Computed values

[r²SCAN] KF [Fm-3m]: electronic dielectric constant = 1.93, ionic dielectric constant = 3.50, real part of the refractive index = 1.39, double refraction = 0.000, optical reflectivity at photon energies below E_g = 0.027, electronic contribution to the polarizability = 2.13 Å³ per formula unit [experimental value: electronic permittivity 1.85, refractive index 1.363 (at 589 nm)]
[r²SCAN] AsSO3F [P21/m]: lowest Γ-point phonon frequency excluding acoustic modes (imaginary reported as negative) = -122.0 cm^-1
[r2SCAN+rVV10 with HSE06 band edges] Na3SiSe4 [P21/c], Si vacancy, site 4e at 0.11 0.22 0.03 (remark: further charges may be stable): unpaired-spin count for q = 0 = 0.00, unpaired-spin count for q = -1 = 1
[r2SCAN+rVV10 with HSE06 band edges] orthorhombic CaPtO3(010)/tetragonal BaTiO3(210) junction: band offset VBM(CaPtO3) − VBM(BaTiO3) = 0.83 eV, band offset CBM(CaPtO3) − CBM(BaTiO3) = 0.66 eV
[r2SCAN+rVV10] rhombohedral ScAlCO(01-12) with a trigonal HfTe2(0001) overlayer: shortest film–substrate distance = 2.87 Å, interface dipole potential = 1.31 eV
[r2SCAN+rVV10 with HSE06 band edges] ThNBr [#129], point defect N_{i}, under the most favorable growth conditions for the defect (remark: further charges may be stable): defect formation energy E^f for a mid-gap Fermi level = 3.77 eV
[r²SCAN] W2AlInSe8 (tungsten aluminum indium selenide) [#8]: volume = 22.9 A^3/atom
[r2SCAN+rVV10] C4H5LiO6 [#4]: K/G = 2.18, longitudinal wave speed c_L = 5.02 km/s, shear wave velocity = 2.67 km/s, average sound velocity = 2.99 km/s, Debye temperature θ_D = 426 K, minimum lattice thermal conductivity = 1.3 W/mK
[r2SCAN with spin–orbit coupling] BaLuGe4N7 [#186]: valence-band spin-splitting energy = 0.00 meV, conduction-band spin splitting = 0.00 meV
[r2SCAN+rVV10] Ca2P2S6 [C2/m]: zz component of the Ca electric-field-gradient tensor in its principal axis system = -0.25 ×10²¹ V/m², electric field gradient asymmetry η at the calcium nucleus = 0.90, absolute value of eQV_zz/h at the calcium nucleus = 0.243 MHz, Ca NQR frequency ν_NQR (highest line) = 0.048 MHz, zz component of the P electric-field-gradient tensor in its principal axis system = -0.48 ×10²¹ V/m², electric field gradient asymmetry η at the phosphorus nucleus = 0.03
[HSEsol] Cu2HgO4 (copper mercury oxide) [#88]: calculated largest eigenvalue gap in the neighborhood of the Fermi level = 1.684 eV, calculated occupied-unoccupied gap = 1.684 eV
[r2SCAN+rVV10] Al2GeTe(101) surface [#122], terminated by half a plane of Al over Te: energy of filled surface states above the top of the valence band = 0.32 eV, depth of empty surface states below the conduction band minimum = 0.40 eV, direction-averaged surface stress (tensile positive) = 2.0 N/m
[r²SCAN] intermetallic YAg3 [#139]: Y 4d projected DOS at the Fermi level (states/eV per Y atom) = 1.01, Ag 4d projected DOS at the Fermi level (states/eV per Ag atom) = 0.044
[r²SCAN] Nb2Se3 [P21/m]: L* = 68, a* = 1, yellowness (b*) = 0.00, CIELAB chroma C* = 1
[r2SCAN+D3(BJ)] Mo2SSeTe2 [#12], 2D sheet, 2-layer-thick film: cleavage energy E_cl = 0.48 J/m^2
[LDA] ZnV2O6 (zinc vanadium oxide) [#38] (remark: doubtful: it includes the strain energy of another functional's geometry): formation energy per atom = -2.32 eV atom⁻¹
[r2SCAN+rVV10 shifted to the HSE06 gap] Sr8AuAs5 [I-4]: real part of the refractive index at 589 nm with the electric field perpendicular to c = 3.89, index of refraction for c-polarized light (589 nm) = 3.96
[r²SCAN] Hf3Ni2Si4 (hafnium nickel silicide) [#12]: volume = 14.9 A^3/atom
[HSE06] Er2O2Se [#164]: electronic dielectric constant = 4.92, real part of the refractive index = 2.22, double refraction = 0.010, optical reflectivity at photon energies below E_g = 0.143, electronic contribution to the polarizability = 11.2 Å³ per formula unit
[r2SCAN with HSE06 band edges] luzonite Ga3AlAs4, point defect Va_{As}: unpaired-spin count for q = +3 = 0.00, unpaired-spin count for q = +1 = 0.00, unpaired-spin count for q = 0 = 1, unpaired-spin count for q = -1 = 0.00, unpaired-spin count for q = -3 = 0.00
[HSE06] ScTaS4 [P2/m]: calculated bandgap in the monolayer limit = 0.84 eV
[r²SCAN] Rb2AuGaH6 (rubidium gold gallium hydride) [#8]: Bader partial charge averaged over Rb sites = 0.85 e, Bader partial charge averaged over Au sites = -0.22 e, Bader partial charge averaged over Ga sites = 1.03 e, Bader partial charge averaged over H sites = -0.42 e
[PBEsol+SOC] Ru2CoNi2Al5 [P4/mmm] (remark: doubtful): N(E) within ~0.2 eV of E_F = 0.465 states/eV per atom
[r²SCAN] Cu3PS4 [#121]: pressure coefficient of the highest-frequency mode = 6.9 cm-1/GPa, mode Grüneisen parameter γ(ω_max) = 1.31, min. Grüneisen γ (modes ≥ 50 cm-1) = -0.1, B_0 = 89 GPa
[r2SCAN+rVV10] glassy 50SiO2·22GeO2·22TiO2·6BaO (remark: a learned potential made the glass): average Born dynamical charge of barium = 2.64 e, average Born dynamical charge of germanium = 3.44 e, average Born dynamical charge of oxygen = -1.81 e, average Born dynamical charge of silicon = 3.46 e, average Born dynamical charge of titanium = 4.00 e
[r²SCAN] BiRuO4 (bismuth ruthenium oxide) [#63]: m_h* along a = 1.5 m0, effective hole mass parallel to b = 6.4 m0, m_h* (∥ c) = 6.5 m0
[r²SCAN] BiInS3 [R-3]: formation energy per atom = -0.57 eV atom⁻¹
[HSE06] Sc8Pt4Cu2ZnCd [#10]: N(E) within ~0.4 eV of E_F = 0.466 states/eV per atom
[r²SCAN] intermetallic Zr8Au(100) surface [#139], 9.6 Å thick film: work function Φ = 3.42 eV
[r²SCAN] NdCo4B4 (neodymium cobalt boride) [#86]: zz component of the Co electric-field-gradient tensor in its principal axis system = -2.14 ×10²¹ V/m², electric field gradient asymmetry η at the cobalt nucleus = 0.80, absolute value of eQV_zz/h at the cobalt nucleus = 21.8 MHz, Co NQR frequency ν_NQR (highest line) = 4.35 MHz, zz component of the B electric-field-gradient tensor in its principal axis system = 1.18 ×10²¹ V/m², electric field gradient asymmetry η at the boron nucleus = 0.54
[r²SCAN] intermetallic La2Pt3 [#71]: calculated band gap = 0.00 eV
[HSE06] intermetallic Ta2CoAl3 [#166], point defect Ti_{Ta}, 1/8 substitution: N(E) within ~0.4 eV of E_F = 0.511 states/eV per atom